At the DFT (r2SCAN) level, FeAlF6 (R-3) shows a calculated density of 3.51 g/cm^3, an energy relative to competing phases of 20 meV per atom and a cohesive energy of 4.92 eV atom⁻¹.
According to DFT (PBEsol), RhCuAl4 (I422) has a minimum optical phonon frequency ω_min at the Γ point (imaginary modes negative) of 143.2 cm^-1, a ρph(300 K) in the ab plane of 13.64 μΩ-cm, a ρph(300 K) along c of 22.89 μΩ-cm, an electron-phonon coupling constant λ of 0.566 and an electron mean free path at 300 K of 7.019 nm.
According to r2SCAN+rVV10, chervetite (lead pyrovanadate) has a dn_avg/dP of 16.75 10⁻³ per GPa, a maximum stress-optic constant C of 16.82 per TPa, a maximum acousto-optical figure of merit n⁶p²/(ρv³) for longitudinal sound waves of 22.7 10⁻¹⁵ s³/kg and a Brillouin figure (n⁷p²/ρv)_max of 459 10⁻⁹ m² s/kg.
According to DFT (PBE), BaB2Se4 (Cc) has a total magnetic moment per atom of 0.00 μ_B/atom.
At the DFT (PBEsol) level, Al2PSb (P-4m2) shows a unit cell dimension a of 4.107 Å, a lattice parameter c of 5.824 Å, a calculated density of 3.494 g/cm^3, a mean NN distance of 2.473 Å, a minimum distance from Al to its nearest neighbors of 2.425 Å and a maximum first-shell bond length around aluminum of 2.617 Å.
According to DFT (r2SCAN), AuCu (P4/mmm) (at the lattice parameters of NiCu) has an electron-phonon resistivity at 300 K of 1.3 μΩ-cm. When unstrained AuCu (Fm-3m) is measured, the resistivity is 14 μΩ cm (atomically disordered).
According to PBE+D3(BJ), a sheet of Sr2CuO2I2 (I4/mmm) (3-layer) has a cleaving energy of 0.34 J/m^2.
At the DFT (PBE) level, WNiP2 (P6_3/mmc) shows a cell volume per atom of 13.7 Å³/atom.
According to DFT-LDA, VBe4C3 (R-3m) has a 1/α at 30.4 nm (TDDFT) of 29.1 nm, a 1/α at 58.4 nm (TDDFT) of 8.2 nm, a reflectance at a wavelength of 30.4 nm from time-dependent density functional theory of 0.59 % and a reflectance at a wavelength of 58.4 nm from time-dependent density functional theory of 30.1 %.
According to PET-OMAD-S+D3(BJ) (machine-learned potential), a sheet of Bi3SbTe6 (Cm) (2 layers) has a cleaving energy of 0.74 J/m^2.
At the hybrid DFT (HSE06) level, MgAu2O4 (I4_1/a) shows a calculated Eg^dir of 2.94 eV.
According to HSE06@PBE, the (10-10) surface of wurtzite InP (P63mc) (10.9 Å film) has an E_vac − E_VBM of 5.54 eV. In experiments on InP (F-43m), the surface ionisation energy is 5.7 eV (sum of gap and electron affinity).
According to DFT (r2SCAN), barium disulfide (BaS2) (C2/c) has a cell volume per atom of 29.8 Å³/atom. In the lab, it shows a volume of 29.04 Å³/atom (diffraction).
According to r2SCAN+rVV10, L11 silver antimony telluride has a calculated density of 7.24 g/cm^3, a cohesive energy of 2.84 eV atom⁻¹ and a total DOS at the Fermi energy of 0.246 per eV per atom. In the lab, AgSbTe2 (Fm-3m) shows a density of 7.12 g/cm³ (composition possibly Ag19Sb29Te52).
According to DFT (PBEsol), the (100) surface plane of zirconium silicon sulfide (ZrSiS) (P4/nmm) (5.3 Å thick) has a calculated bandgap of 0.00 eV. Experiment gives bulk ZrSiS (tetragonal layered, P4/nmm) a band gap of 0 eV (metallic, no gap).
At the DFT (PBE) level, zinc silicon nitride (ZnSiN2) (P2_1/c) ((001)-plane biaxial strain: -0.5%) shows a unit cell dimension a of 5.346 Å, a b-axis length of 6.241 Å, a lattice parameter c of 5.327 Å, a calculated density of 4.543 g/cm^3, a mean NN distance of 1.816 Å and a minimum distance from Zn to its nearest neighbors of 1.979 Å.